Computed values

La₂AcSb₃ in Immm, #71 was studied in r2SCAN+rVV10, where its atomic volume equals 36.2 A^3/atom.
Within r2SCAN+rVV10, In23MoAs8Te24 in Cm is found to have an atomic volume of 33.1 A^3/atom.
MnPt₅Zn₆ in Cmmm, #65 was studied in r2SCAN, where its atomic volume equals 14.2 A^3/atom.
Experiment gives Ca2B8O13(OH)2 (P-1) a volume of 9.79 Å³/atom (diffraction). Within r2SCAN, Ca₂B₈O₁₃(OH)₂ in P1̄, #2 is found to have an atomic volume of 9.8 A^3/atom.
Mg₆InGa₅ in C2/m, #12 was studied in PET-MAD-S 1.6 (machine-learned potential), where its atomic volume equals 19.2 A^3/atom.
Cu2ZnGeSe2S2 in Pmn21 was studied in r2SCAN, where its atomic volume equals 20.1 A^3/atom.
Within MACE-MPA-0 (machine-learned potential), Y2Ir2Cu in Immm (-3% uniaxial strain along [010]) is found to have an atomic volume of 19.8 A^3/atom.
TlScF₆ in R3̄, #148 (uniaxially strained by +2.4% along [0001]) was studied in WC, where its atomic volume equals 16.1 A^3/atom.
Within PBEsol, Pd₃MgIn₂ in P3̄m1, #164 is found to have an atomic volume of 16.6 A^3/atom.
Within PBEsol, SnSiO4 in I-4 is found to have an atomic volume of 17.9 A^3/atom.
Within r2SCAN, Ti₅C₂N₃ in Immm, #71 (+3% (001) biaxial strain) is found to have an atomic volume of 10.2 A^3/atom.
MgFeCu₂ in R3m, #160 was studied in r2SCAN, where its atomic volume equals 14.0 A^3/atom.